stishovite (SiO2) (P42/mnm): calculated and measured properties

Mean speed of sound: calculated: r2SCAN meta-GGA 8.04 km/s | measured: 7.864 km/s (measured elastic constants)
Heat capacity at 300 K: calculated: DFT (PBEsol) 42.36 J/(K mol SiO2); r2SCAN meta-GGA 41.1 J/(K mol SiO2); PET-OMAD-S (machine-learned potential) 42.81 J/(K mol SiO2); DFT-LDA 41.52 J/(K mol SiO2) | measured: 42.3 J/(mol K) (heat capacity, stishovite)
C12: calculated: r2SCAN meta-GGA 202.8 GPa; PET-OMAD-S (machine-learned potential) 190.8 GPa; SevenNet-0 (machine-learned potential) 219.2 GPa; r²SCAN+D3(BJ)-ATM 211.2 GPa; PET-OMat-S (machine-learned potential) 166.2 GPa; PET-MAD-S 1.6 (machine-learned potential) 176.4 GPa; CHGNet 0.3.0 (machine-learned potential) 145.2 GPa; DFT-LDA 225.9 GPa; rigid-ion Morse (force field) 127.2 GPa; MACE-MPA-0 (machine-learned potential) 165.8 GPa; DFT (PBEsol) 200.2 GPa; DFT (PBE) 164.4 GPa; BLYP 153.7 GPa | measured: 211 GPa (stishovite (rutile structure), 298 K)
C11: calculated: PET-OMat-S (machine-learned potential) 372.4 GPa; DFT-LDA 450.8 GPa; rigid-ion Morse (force field) 458.1 GPa; SevenNet-0 (machine-learned potential) 443.5 GPa; PET-OMAD-S (machine-learned potential) 401.3 GPa; r2SCAN meta-GGA 452.9 GPa; PET-MAD-S 1.6 (machine-learned potential) 425.6 GPa; r²SCAN+D3(BJ)-ATM 460.3 GPa; MACE-MPA-0 (machine-learned potential) 410.3 GPa; CHGNet 0.3.0 (machine-learned potential) 296.5 GPa; DFT (PBEsol) 424.4 GPa; DFT (PBE) 391.5 GPa; BLYP 349.7 GPa | measured: 453 GPa (stishovite (rutile structure), 298 K); 466 GPa (stishovite, Brillouin scattering); 455 GPa (single crystal, Brillouin scattering)
Band gap: calculated: HSE06 hybrid DFT 7.65 eV; PBE+U 5.04 eV; GW (G0W0@HSE06) 8.93 eV; mBJ 6.84 eV; DFT (PBE) 5.14 eV; optB86b-vdW 5.65 eV; GW (G0W0@r²SCAN) 9.14 eV; GW (G0W0@PBEsol) 8.18 eV; DFT-LDA 5.54 eV; GW (G0W0@PBE) 7.94 eV; PBE0 8.06 eV; rSCAN 6.23 eV; GW (G0W0@LDA) 8.04 eV; DFT (PBEsol) 5.32 eV | measured: 8.75 eV (optical gap, single crystal, 290 K, optical absorption threshold)
C13: calculated: BLYP 164 GPa; r2SCAN meta-GGA 195.6 GPa; DFT-LDA 192.3 GPa; DFT (PBEsol) 184.7 GPa; MACE-MPA-0 (machine-learned potential) 193.1 GPa; rigid-ion Morse (force field) 247.6 GPa; CHGNet 0.3.0 (machine-learned potential) 131.8 GPa; PET-MAD-S 1.6 (machine-learned potential) 186.7 GPa; DFT (PBE) 176.3 GPa; PET-OMat-S (machine-learned potential) 178.7 GPa; PET-OMAD-S (machine-learned potential) 179.9 GPa; SevenNet-0 (machine-learned potential) 201.6 GPa; r²SCAN+D3(BJ)-ATM 197.1 GPa | measured: 203 GPa (stishovite (rutile structure), 298 K); 192 GPa (single crystal, Brillouin scattering)
Transverse speed of sound: calculated: MACE-MPA-0 (machine-learned potential) 7.029 km/s; BLYP 6.839 km/s; CHGNet 0.3.0 (machine-learned potential) 5.972 km/s; r²SCAN+D3(BJ)-ATM 7.307 km/s; PET-OMAD-S (machine-learned potential) 6.935 km/s; PET-OMat-S (machine-learned potential) 6.891 km/s; rigid-ion Morse (force field) 6.024 km/s; DFT (PBE) 6.984 km/s; r2SCAN meta-GGA 7.283 km/s; DFT (PBEsol) 7.068 km/s; SevenNet-0 (machine-learned potential) 7.082 km/s; PET-MAD-S 1.6 (machine-learned potential) 7.205 km/s; DFT-LDA 7.144 km/s | measured: 7.16 km/s (stishovite, 300 K); 7.36 km/s (stishovite, 298 K, isotropic average from elastic moduli); 7.405 km/s (stishovite, single crystal, 298 K, Hill average from single-crystal constants, Brillouin scattering)
Debye temperature: calculated: SevenNet-0 (machine-learned potential) 1166 K; MACE-MPA-0 (machine-learned potential) 1150 K; PET-MAD-S 1.6 (machine-learned potential) 1194 K; rigid-ion Morse (force field) 986.3 K; BLYP 1109 K; r²SCAN+D3(BJ)-ATM 1214 K; DFT (PBEsol) 1169 K; PET-OMAD-S (machine-learned potential) 1147 K; PET-OMat-S (machine-learned potential) 1131 K; r2SCAN meta-GGA 1208 K; CHGNet 0.3.0 (machine-learned potential) 981.4 K; DFT (PBE) 1146 K; DFT-LDA 1190 K | measured: 1152 K (stishovite, 298 K); 1183 K (single crystal, from elastic constants, mean sound speed from measured single-crystal elastic constants); 1217 K (stishovite, from elastic constants, from room-temperature mean sound velocity)
Lattice thermal conductivity at 300 K: calculated: PET-OMAD-S+D3(BJ) (machine-learned potential) 93.2 W/(m K); r2SCAN meta-GGA 88.36 W/(m K); PET-MAD-S 1.6 (machine-learned potential) 74.08 W/(m K); DFT (PBEsol) 82.84 W/(m K); Boltzmann equation in the hybrid HSE06 87.1 W/(m K); PET-OMAD-S (machine-learned potential) 80.97 W/(m K); Boltzmann equation in r²SCAN 83.96 W/(m K); Boltzmann equation in the hybrid HSE06, by the Boltzmann equation in HSE06 87.1 W/(m K); PET-MAD-S 1.6+D3(BJ) (machine-learned potential) 78.88 W/(m K); PET-OMat-S (machine-learned potential) 65.05 W/(m K) | measured: 80 W/(m K) (thermal conductivity, single crystal, 295 K, time-domain thermoreflectance)
Lattice constant a: calculated: DFT (PBE) 4.234 Å; DFT (PBEsol) 4.194 Å; r2SCAN meta-GGA 4.183 Å; DFT-LDA 4.163 Å; HSE06 hybrid DFT 4.18 Å | measured: 4.18 Å (stishovite, 296 K, X-ray diffraction)